DFT results

C22H25Br2NO2S2Sn [P-1] by rVV10 → cell volume per atom 11 Å^3/atom
gamma-NOTa, -1.6% equibiaxial strain in (001) by PBEsol → calculated smallest valence-to-conduction band gap at the same k-point 2.486 eV; vs lab value: unstrained NOTa (C2/m): smallest direct gap 2.59 eV (powder, optical)
monoclinic HfO2 [P21/c], S_O–N_i center by HSE06 (remark: S_O–N_i(+8) may not be converged; S_O–N_i can rearrange into a lower defect; S_O(+8) may not be converged; N_i can rearrange into a lower defect; a level of S_O–N_i may be missing) → binding energy (Fermi level at the host's own trapped hole's level, positive = bound) -3.27 eV
SZr3 [P1], point defect S_i (q = 0), sulfur-rich, 32 atoms/cell by LDA (remark: doubtful: it includes the strain energy of another functional's geometry) → energy of formation -1.9 eV
C5H8ClN3 [C2/m] by r2SCAN+rVV10 → B/G 2.94, speed of sound (longitudinal) 3.96 km/s, shear sound velocity 1.91 km/s, average sound velocity 2.15 km/s, T_D 303 K, glass limit of κ_lat 0.97 W/m·K
Mn3Se8V [R-3m] by r2SCAN+SOC → orbital moment of V for c-axis magnetisation -0.033 Bohr magnetons, V orbital moment for magnetization along the a axis -0.038 Bohr magnetons
Al2Ca6FN [Fm-3m] by r2SCAN → 3p orbital population per Al atom (occupied states) 3.5, band center ε_3p − E_F of occupied Al states -0.87 eV, 2p orbital population per N atom (occupied states) 4.9, band center ε_2p − E_F of occupied N states -2.67 eV, 2p orbital population per F atom (occupied states) 5.8, band center ε_2p − E_F of occupied F states -8.11 eV
MnS3Zr [P21/m], T/K = 300 by r2SCAN → median free path ℓ of the phonons that carry heat 27 nm, v_median of heat-carrying phonons 3.0 km/s, τ_median of heat-conducting phonons 8.1 ps
CoTiV2 [Immm] by r2SCAN → maximum ρλ over the transport axes 11.6 ×10⁻¹⁶ Ω m², current spin polarization -10 %
Co2LaNi [R3m] by r2SCAN → magnetic moment per atom 0.0 μB/atom
AlInO6Sr3 [R-3c] by r2SCAN → strongest IR peak position 323 1/cm, integrated molar absorption coefficient of the strongest IR band 1994 km/mol, total IR intensity 7233 km/mol, ω_LO,max 627 1/cm
L12 Cu3Pd [Pm-3m], T/K = 600 by r2SCAN → frequency at 50% cumulative lattice thermal conductivity 95 1/cm, frequency at 90% cumulative lattice thermal conductivity 170 1/cm
ordered Mg0.8Zn0.2Se [R3m], point defect Se_Zn, growth conditions giving the lowest defect formation energy by r2SCAN+rVV10 with HSE06 band edges → formation energy in the +2 charge state with the Fermi level at the valence band maximum 0.31 eV, formation energy in the +1 charge state with the Fermi level at the valence band maximum 0.62 eV, formation energy in the 0 charge state with the Fermi level at the valence band maximum 1.46 eV, formation energy in the -1 charge state with the Fermi level at the valence band maximum 3.58 eV, formation energy in the -2 charge state with the Fermi level at the valence band maximum 6.03 eV
K3Ag2SnCl9 [P-3m1] by r2SCAN+rVV10 → Im ε_inter at ħω = 3 eV 1.8, Im ε_inter at ħω = 5 eV 1.7
Cl2F2HgRb2 [I4/mmm] by r2SCAN+rVV10 → ΔE_f -2.1 eV atom⁻¹
CrLa2O6 [C2/c] by HSE06 → high-frequency relative permittivity 4.18, refractive index (RI) 2.04, linear birefringence 0.040, electronic zero-frequency reflectivity R(0) 0.118, electronic polarisability 15.7 Å³ per formula unit